formula  space group  case  method  remark  result  expt.
intermetallic Au₇Ni  I4/mmm, no. 139  -  HSE06  -  bulk modulus B 150 GPa  -
As₂Pb₂S₆Sn  P3̄, no. 147  -  r2SCAN+rVV10  -  main component Vzz of the EFG tensor at Pb -0.93 ×10²¹ V/m²; Pb quadrupolar asymmetry parameter ηQ 0.00; main component Vzz of the EFG tensor at Sn -0.75 ×10²¹ V/m²; Sn quadrupolar asymmetry parameter ηQ 0.00; main component Vzz of the EFG tensor at As -18.6 ×10²¹ V/m²; As quadrupolar asymmetry parameter ηQ 0.00  -
vanadium rhodium antimonide VRhSb  F4̄3m, no. 216  at p = 7.5 GPa  r2SCAN  -  lattice parameter along the a axis 5.958 Å; crystal density 8.656 g cm⁻³; avg. NN distance rNN 2.580 Å; minimum distance from V to its nearest neighbors 2.580 Å; longest center-to-vertex distance in the V coordination polyhedron 2.580 Å; (V − V0)/V0 -4.294 %  -
K₂Mn₂O₁₅Si₄Zn₄  Imm2, no. 44  T = 300 K  r2SCAN+U  -  third- to second-order force ratio F3/F2 in percent at classical thermal displacements 16; percent 4-phonon contribution to τ⁻¹ of heat-carrying phonons 27; percentage of lattice thermal conductivity from wave-like tunnelling 39  -
VAsP  C2/m  -  r2SCAN  -  volume-normalised absorption cross-section of a small spherical particle in water over 400–700 nm 6.3 μm²/μm³; volume-normalised absorption cross-section of a small spherical particle in water over 700–1350 nm 2.6 μm²/μm³  -
SrAl2O4  Fd-3m  -  PBEsol  -  calculated smallest direct gap 3.672 eV  SrAl2O4 (P21): optical gap = 6.5 eV (onset of fundamental absorption in VUV spectra)
Ba2Ir2Sn2N  C2/m  -  r2SCAN  -  volume-normalised absorption cross-section of a small spherical particle in water over 400–700 nm 19 μm²/μm³; volume-normalised absorption cross-section of a small spherical particle in water over 700–1350 nm 8.5 μm²/μm³  -
beta-silicon nitride  -  defect pair of a Ti-for-Si substitution and the H interstitial  HSE06  some electrons of Ti_Si–H_i(-3) may be the host's own  Eb (Fermi energy at the conduction band edge, positive if bound) -0.28 eV  -
barium gallium tin germanide Ba₂Ga₄SnGe₃  P4̄m2, no. 115  -  r2SCAN  -  main component Vzz of the EFG tensor at Ba 0.11 ×10²¹ V/m²; Ba quadrupolar asymmetry parameter ηQ 0.96; size of the Ba NMR quadrupolar coupling CQ 0.629 MHz; highest-frequency Ba NQR line 0.360 MHz; main component Vzz of the EFG tensor at Sn -17.3 ×10²¹ V/m²; Sn quadrupolar asymmetry parameter ηQ 0.00  -
wurtzite GaN  P63mc  interstitial Fe  HSE06  further charges may be stable  emission FWHM at 300 K for hole capture in charge state +1 0.55 eV  -
B₃Se₁₀Tl₃  P1̄, no. 2  -  r2SCAN  -  convex hull distance ΔE_hull 2 meV per atom; cohesive energy of the solid 3.42 eV atom⁻¹; crystal density 5.68 g cm⁻³; spin-orbit-corrected formation energy per atom -0.260 eV atom⁻¹  -
lanthanum yttrium telluride LaYTe₃  Cmcm, no. 63  -  r2SCAN+rVV10  -  electron effective mass mn* (density of states) 0.62 m_0; CB effective density of states at 300 K 1.2e+19 cm⁻³; energy difference between the first and second conduction bands 0.46 eV; effective mass of holes 0.46 m_0; mh* (DOS) 0.53 m_0; valence band effective density of states Nv at 300 K 9.8e+18 cm⁻³  -